Simulation summary

Crystal	Symmetry	System	Functional	Remark	Result	experimental value
Nb2AlC MAX phase	-	-	DFT-LDA	-	electronic DOS in a window of about ±0.2 eV centered on the Fermi energy 0.400 states/eV per atom	-
Au	Fm-3m	+3% biaxial strain in the (110) plane	DFT (PBEsol)	-	electronic DOS in a window of about ±0.2 eV centered on the Fermi energy 0.289 states/eV per atom; ⟨vF⟩ 13.34 10⁵ m/s; direction-averaged Drude plasma frequency 8.818 eV; bulk resistivity × MFP, directional mean 8.530 10⁻¹⁶ Ω m²; half-trace of the in-plane stress tensor (compression negative) 5.795 GPa	unstrained Au (Fm-3m): plasma energy = 9.06 eV (Drude fit to measured dielectric function)
ZnSe	P63/mmc	-	DFT-LDA	doubtful	electronic DOS in a window of about ±0.2 eV centered on the Fermi energy 0.068 states/eV per atom	-
RuFe2Ni intermetallic	P4/mmm	-	LDA (VWN)	-	electronic DOS in a window of about ±0.2 eV centered on the Fermi energy 1.830 states/eV per atom; near-EF spin polarization -24.76 %; maximum local spin moment 2.536 Bohr magnetons	-
In	I4/mmm	(110) biaxial strain, ε = +1.5%	r2SCAN meta-GGA	-	electronic DOS in a window of about ±0.2 eV centered on the Fermi energy 0.405 states/eV per atom; ⟨vF⟩ 16.20 10⁵ m/s; direction-averaged Drude plasma frequency 10.68 eV; bulk resistivity × MFP, directional mean 7.377 10⁻¹⁶ Ω m²; half-trace of the in-plane stress tensor (compression negative) -0.011 GPa	unstrained In (I4/mmm): plasma energy = 10.9 eV (unrestricted Drude plus two-Lorentz fit)
CoB (cobalt boride)	Pnma	-	DFT (PBE)	doubtful	electronic DOS in a window of about ±0.2 eV centered on the Fermi energy 0.181 states/eV per atom	-
SrCu2Sb2 (strontium copper antimonide)	P-3m1	-	DFT (PBEsol)	-	electronic DOS in a window of about ±0.2 eV centered on the Fermi energy 0.437 states/eV per atom; direction-averaged Drude plasma frequency 4.035 eV; basal-plane Drude plasma energy ħω_p 4.150 eV; free-carrier plasma energy in the c direction 3.797 eV; bulk resistivity × MFP, directional mean 18.50 10⁻¹⁶ Ω m²; basal-plane resistivity scaling figure of merit (ρ0λ) 17.23 10⁻¹⁶ Ω m²	-
TiTaAl2 intermetallic	P4/mmm	-	LAK	-	electronic DOS in a window of about ±0.2 eV centered on the Fermi energy 0.570 states/eV per atom	-
fcc La	-	(001) biaxial strain, ε = +1%	r2SCAN meta-GGA	-	electronic DOS in a window of about ±0.2 eV centered on the Fermi energy 1.833 states/eV per atom; ⟨vF⟩ 4.278 10⁵ m/s; direction-averaged Drude plasma frequency 5.397 eV; basal-plane Drude plasma energy ħω_p 5.402 eV; free-carrier plasma energy in the c direction 5.387 eV; bulk resistivity × MFP, directional mean 8.094 10⁻¹⁶ Ω m²	-
LaIn3 intermetallic	Pm-3m	(111) facet, 8.2 Å thick	DFT-LDA	-	electronic DOS in a window of about ±0.2 eV centered on the Fermi energy 0.865 states/eV per atom	-
SnGe (tin germanide)	F-43m	(001) biaxial strain, ε = -0.8%	r2SCAN meta-GGA	-	electronic DOS in a window of about ±0.2 eV centered on the Fermi energy 0.013 states/eV per atom; E_strain 1.237 meV atom⁻¹; half-trace of the in-plane stress tensor (compression negative) -0.798 GPa	-
D022 TaAl3	-	-	DFT (PBE)	-	electronic DOS in a window of about ±0.2 eV centered on the Fermi energy 0.165 states/eV per atom; ⟨vF⟩ 3.384 10⁵ m/s	-
RhCuAl2	Fm-3m	-	r2SCAN meta-GGA	-	electronic DOS in a window of about ±0.2 eV centered on the Fermi energy 0.334 states/eV per atom; ⟨vF⟩ 8.935 10⁵ m/s; G_Hill 60.25 GPa; E_Hill 161.9 GPa; single-crystal elastic constant C11 205.1 GPa; single-crystal elastic constant C12 156.7 GPa	-
hcp Hf	P6_3/mmc	under an applied pressure of 2 GPa	DFT (PBEsol)	-	electronic DOS in a window of about ±0.2 eV centered on the Fermi energy 0.791 states/eV per atom; ⟨vF⟩ 3.520 10⁵ m/s; direction-averaged Drude plasma frequency 4.277 eV; basal-plane Drude plasma energy ħω_p 4.182 eV; free-carrier plasma energy in the c direction 4.462 eV; bulk resistivity × MFP, directional mean 13.49 10⁻¹⁶ Ω m²	-
tetragonal LaC2	I4/mmm	-	r2SCAN meta-GGA	-	electronic DOS in a window of about ±0.2 eV centered on the Fermi energy 0.331 states/eV per atom; ⟨vF⟩ 7.462 10⁵ m/s; direction-averaged Drude plasma frequency 5.716 eV; basal-plane Drude plasma energy ħω_p 5.241 eV; free-carrier plasma energy in the c direction 6.565 eV; bulk resistivity × MFP, directional mean 12.71 10⁻¹⁶ Ω m²	-
cubic ReO3	Pm-3m	under an applied pressure of 20 GPa	DFT (PBEsol)	doubtful	electronic DOS in a window of about ±0.2 eV centered on the Fermi energy 0.198 states/eV per atom	-
Au2AgSn intermetallic	P-6m2	-	vdW-DF-cx	-	electronic DOS in a window of about ±0.2 eV centered on the Fermi energy 0.464 states/eV per atom; ⟨vF⟩ 8.173 10⁵ m/s	-
H-phase Ti2AlC	-	(0001) biaxial strain, ε = -1%	DFT (PBEsol)	-	electronic DOS in a window of about ±0.2 eV centered on the Fermi energy 0.348 states/eV per atom; E_strain 3.120 meV atom⁻¹; half-trace of the in-plane stress tensor (compression negative) -3.700 GPa	-
fluorite-type PtAl2	-	-	DFT (PBEsol)	-	electronic DOS in a window of about ±0.2 eV centered on the Fermi energy 0.392 states/eV per atom; ⟨vF⟩ 9.924 10⁵ m/s; direction-averaged Drude plasma frequency 7.970 eV; bulk resistivity × MFP, directional mean 8.219 10⁻¹⁶ Ω m²	-
β-Sn	-	under an applied pressure of 3 GPa	PBE+SOC	-	electronic DOS in a window of about ±0.2 eV centered on the Fermi energy 0.434 states/eV per atom; ⟨vF⟩ 13.12 10⁵ m/s	-
Ru2Ir	P-3m1	-	PW91	-	electronic DOS in a window of about ±0.2 eV centered on the Fermi energy 0.957 states/eV per atom; ⟨vF⟩ 5.698 10⁵ m/s	-
OsSe2 (osmium selenide)	P4_2/mnm	-	DFT (PBE)	-	electronic DOS in a window of about ±0.2 eV centered on the Fermi energy 0.334 states/eV per atom	-
Lu	P63/mmc	-	WC	-	electronic DOS in a window of about ±0.2 eV centered on the Fermi energy 1.585 states/eV per atom; ⟨vF⟩ 3.347 10⁵ m/s	-
PtClBr	-	two-dimensional (2D) nanosheet, 2L, parallel orientation, Br eclipsing Br	PBE+D3(BJ)	-	electronic DOS in a window of about ±0.2 eV centered on the Fermi energy 1.872 states/eV per atom; adhesion energy between the two layers 0.387 J m⁻²	-
AlWRuC (aluminum tungsten ruthenium carbide)	P-6m2	-	DFT (PBEsol)	-	electronic DOS in a window of about ±0.2 eV centered on the Fermi energy 0.501 states/eV per atom; G_Hill 102.6 GPa; E_Hill 271.9 GPa; single-crystal elastic constant C11 435.8 GPa; single-crystal elastic constant C12 159.5 GPa; single-crystal elastic constant C13 166.7 GPa	-
Li3Au intermetallic	Fm-3m	-	DFT-LDA	-	electronic DOS in a window of about ±0.2 eV centered on the Fermi energy 0.328 states/eV per atom; ⟨vF⟩ 7.231 10⁵ m/s	-
TiMo2 intermetallic	I4/mmm	-	r2SCAN meta-GGA	-	electronic DOS in a window of about ±0.2 eV centered on the Fermi energy 0.761 states/eV per atom; ⟨vF⟩ 4.854 10⁵ m/s; G_Hill 91.17 GPa; E_Hill 237.9 GPa; single-crystal elastic constant C11 410.2 GPa; single-crystal elastic constant C12 96.04 GPa	-
hexagonal MoP	-	under an applied pressure of 6 GPa	AM05	-	electronic DOS in a window of about ±0.2 eV centered on the Fermi energy 0.360 states/eV per atom; ⟨vF⟩ 6.633 10⁵ m/s; direction-averaged Drude plasma frequency 5.749 eV; basal-plane Drude plasma energy ħω_p 5.434 eV; free-carrier plasma energy in the c direction 6.333 eV; bulk resistivity × MFP, directional mean 10.81 10⁻¹⁶ Ω m²	-
Mo2CAl	P-6m2	-	r2SCAN meta-GGA	-	electronic DOS in a window of about ±0.2 eV centered on the Fermi energy 0.566 states/eV per atom; ⟨vF⟩ 3.670 10⁵ m/s; G_Hill 123.8 GPa; E_Hill 313.5 GPa; single-crystal elastic constant C11 360.6 GPa; single-crystal elastic constant C12 191.5 GPa	-
Fe5PtNi4	Pmmm	(110) surface, 4.2 Å film	r2SCAN meta-GGA	-	electronic DOS in a window of about ±0.2 eV centered on the Fermi energy 0.920 states/eV per atom; near-EF spin polarization -68.08 %; maximum local spin moment 3.148 Bohr magnetons	-
L10 NiFe	P4/mmm	(101) surface, 12.1 Å film	DFT (PBE)	-	electronic DOS in a window of about ±0.2 eV centered on the Fermi energy 0.790 states/eV per atom; near-EF spin polarization -49.76 %; maximum local spin moment 2.767 Bohr magnetons	-
C15 YPt2	-	fixed YIr2 cell	DFT-LDA	-	electronic DOS in a window of about ±0.2 eV centered on the Fermi energy 0.507 states/eV per atom	-